First-principles data

orthorhombic Sr3GeO (Pnma, #62) was studied in DFT-r2SCAN, where its r2SCAN phonon thermal conductivity in the a direction at 300 K from Boltzmann transport theory equals 1.94 W/mK, its b-axis κl at T = 300 K obtained by solving the BTE with the r²SCAN functional equals 2.00 W/mK, its c-axis lattice thermal conductivity at 300 K from the Boltzmann transport equation with r2SCAN equals 2.10 W/mK, its MFP below which phonons contribute 50% of κ_lat at 300 K (r²SCAN, BTE) equals 9.7 nm, its isotope-pure κph at T = 300 K, averaged over directions (BTE, r2SCAN) equals 2.03 W/mK and its 4-phonon to total scattering rate ratio for heat-carrying modes (phonon BTE, r2SCAN, 300 K) equals 11.9 %.
Within DFT-r2SCAN, rhombohedral Ga2(SeO4)3 (R-3, #148) is found to have a net magnetic moment μ of 0.00 μ_B/atom.
Within DFT-r2SCAN, Nd4O4Se3 (Amm2) (at 300 K) is found to have a median mean free path of heat-carrying phonons of 21 nm, a median group speed of heat-conducting phonon modes of 2.3 km s⁻¹ and a median τph (heat carriers) of 10 ps.
Within r²SCAN+U+rVV10, monoclinic Ag5NiCl12 (C2/m, #12) is found to have a ⟨q_Bader⟩(Ag) of 0.84 e, a ⟨q_Bader⟩(Ni) of 1.17 e and a ⟨q_Bader⟩(Cl) of -0.45 e.
tetragonal SrNi2Al9 (I41/amd, #141) was studied in DFT-r2SCAN, where its EFG tensor eigenvalue Vzz for Sr equals -1.50 ×10²¹ V/m², its Sr-site field-gradient asymmetry parameter equals 0.00, its Sr quadrupolar coupling constant CQ (absolute value) equals 11.0 MHz, its highest nuclear quadrupole resonance frequency of strontium equals 1.84 MHz, its EFG tensor eigenvalue Vzz for Ni equals -0.81 ×10²¹ V/m² and its Ni-site field-gradient asymmetry parameter equals 0.35.
cubic MgZn3Te4 (P-43m, #215) was studied in DFT-r2SCAN, where its cell volume per atom equals 29.9 Å³/atom.
Within DD-RSH-CAM, a Si_i center in monoclinic ZrSi2O6 (C2/c, #15) is found to have an ε(0/−) − Ev of 6.82 eV, an Ec − ε(0/−) of 2.36 eV, an ε(−/2−) − Ev of 7.42 eV and an Ec − ε(−/2−) of 1.76 eV.
Within DFT-r2SCAN, η-Nb3Fe3N (remark: without LO-TO splitting) is found to have a top zone-centre optical mode of 568 cm⁻¹.
cubic LiHfPdAl (F-43m, #216) was studied in vdW-DF-cx, where its elastic stiffness c44 equals 104.7 GPa, its Poisson's ratio νH in the Hill approximation equals 0.259, its longitudinal sound velocity vl (polycrystalline) equals 5.095 km s⁻¹, its polycrystalline transverse sound velocity equals 2.906 km s⁻¹ and its Debye temperature from elastic constants equals 384.6 K.
Free holes in anti-K2NiF4-type K4OBr2 was studied in r²SCAN + SOC, where its thermoelectric power (TEP) at 900 K with doping of 1e+18 per cubic centimetre equals 796 μV K⁻¹, its thermoelectric power (TEP) at 900 K with doping of 1e+19 per cubic centimetre equals 604 μV K⁻¹, its thermoelectric power (TEP) at 900 K with doping of 1e+20 per cubic centimetre equals 406 μV K⁻¹ and its thermoelectric power (TEP) at 900 K with doping of 1e+21 per cubic centimetre equals 205 μV K⁻¹.
monoclinic In2TiCl5 (Cm, #8) was studied in r²SCAN+U+rVV10 shifted to the HSE06 gap, where its principal refractive index at 589 nm (13° from a) equals 2.00, its b-axis refractive index at 589 nm equals 2.05 and its refractive index at 589 nm at 24° to the c axis equals 2.07.
Ga2B3As3Sb2 (Imm2) (on the lattice of Al2B3As3Sb2) was studied in DFT-r2SCAN, where its average nearest-neighbor distance equals 2.251 Å and its mean bond length between the Ga site and its 4 nearest neighbours equals 2.484 Å.
B19 TiPd (Pmma, #51) (+1% [001] uniaxial strain, lateral dimensions fixed) was studied in DFT-r2SCAN, where its mean density of states in a window of roughly ±0.2 eV centred on EF equals 1.031 states/eV per atom, its average Fermi velocity equals 3.256 10⁵ m/s, its strain-induced change in total energy equals 1.151 meV per atom and its axial stress under uniaxial loading (tensile positive) equals 2.467 GPa.
Within PBE0, red bronze KMo3O9 is found to have a cell volume per atom of 14.3 Å³/atom. Measurements on KMo3O9 (C2/m) find a volume of 13.59 Å³/atom (diffraction).
Within r²SCAN+rVV10, a film of Cr(110) on YAlO3(010) is found to have an interfacial separation of 1.52 Å.
Within DFT-r2SCAN, tetragonal Sc4MgNi5 (P4/mmm, #123) is found to have a distance between the nearest magnesium and nickel atoms of 2.68 Å and a distance between the nearest scandium and nickel atoms of 2.68 Å.